Computed values

According to PBE, MnVC2 (space group P-6m2, #187) has a density of states within about 0.2 eV of the Fermi level of 0.347 states/eV per atom. At the AM05 level, ordered Zr0.5Ti0.5Ge (space group Amm2, #38) (+1.5% uniaxial deformation along [100]) shows a density of states within about 0.2 eV of the Fermi level of 0.499 states/eV per atom. According to PBE, γ-MoC (-1.5% uniaxial deformation along [11-20]) has a density of states within about 0.2 eV of the Fermi level of 0.212 states/eV per atom, a mean Fermi velocity of 5.596 10⁵ m/s, a Drude plasma energy (mean over directions) of 4.157 eV, a resistivity times mean free path, ρλ (mean over directions) of 16.75 10⁻¹⁶ Ω m², an energy relative to the unstrained cell of 4.219 meV/atom and a uniaxial stress, positive in tension of -8.445 GPa. At the PBEsol level, Co2P (space group Fm-3m, #225) (in the unit cell of Ir2P) (remark: doubtful) shows a density of states within about 0.2 eV of the Fermi level of 0.798 states/eV per atom. At the LDA level, Be5Pd (space group F-43m, #216) shows a density of states within about 0.2 eV of the Fermi level of 0.135 states/eV per atom, a shear modulus (Hill average) of 146.4 GPa, a Young's modulus (Hill average) of 338.1 GPa, an elastic constant C11 of 371.6 GPa, an elastic constant C12 of 59.24 GPa and an elastic constant C44 of 140.2 GPa. According to PBE+D3(BJ), blue gold (AuIn2) (+1% [001] uniaxial strain, lateral dimensions fixed) has a density of states within about 0.2 eV of the Fermi level of 0.349 states/eV per atom, a mean Fermi velocity of 11.45 10⁵ m/s, an energy relative to the unstrained cell of 0.486 meV/atom and a uniaxial stress, positive in tension of 0.820 GPa. Experiment gives TaC (Fm-3m) a plasma energy of 7.9 eV (fit to optical phase data). At the WC level, B1 TaC shows a density of states within about 0.2 eV of the Fermi level of 0.315 states/eV per atom, a mean Fermi velocity of 9.586 10⁵ m/s, a Drude plasma energy (mean over directions) of 8.277 eV and a resistivity times mean free path, ρλ (mean over directions) of 6.962 10⁻¹⁶ Ω m². At the WC level, W2RuCu (space group I4/mmm, #139) (in the unit cell of Ta2RuCu) shows a density of states within about 0.2 eV of the Fermi level of 0.965 states/eV per atom and a mean Fermi velocity of 3.345 10⁵ m/s. At the r²SCAN level, NiB (space group Cmcm, #63) shows a density of states within about 0.2 eV of the Fermi level of 0.268 states/eV per atom, a mean Fermi velocity of 4.806 10⁵ m/s, a Drude plasma energy (mean over directions) of 5.066 eV and a resistivity times mean free path, ρλ (mean over directions) of 10.99 10⁻¹⁶ Ω m². In the lab, Ti (P63/mmc) at ambient pressure shows a plasma energy of 2.52 eV (Drude fit by eye to infrared optical constants). At the r²SCAN level, alpha-Ti (at a pressure of 6 GPa) shows a density of states within about 0.2 eV of the Fermi level of 0.861 states/eV per atom, a mean Fermi velocity of 3.114 10⁵ m/s, a Drude plasma energy (mean over directions) of 4.070 eV, a Drude plasma energy (in the basal plane) of 4.002 eV, a Drude plasma energy (along c) of 4.204 eV and a resistivity times mean free path, ρλ (mean over directions) of 11.66 10⁻¹⁶ Ω m². At the PBEsol level, TiTaNbC3 (space group I4mm) shows a density of states within about 0.2 eV of the Fermi level of 0.323 states/eV per atom, a shear modulus (Hill average) of 223.7 GPa, a Young's modulus (Hill average) of 541.4 GPa, an elastic constant C11 of 597.1 GPa, an elastic constant C12 of 218.8 GPa and an elastic constant C13 of 122.1 GPa. According to r²SCAN, YRu2P2 (space group I4/mmm, #139) has a density of states within about 0.2 eV of the Fermi level of 0.346 states/eV per atom.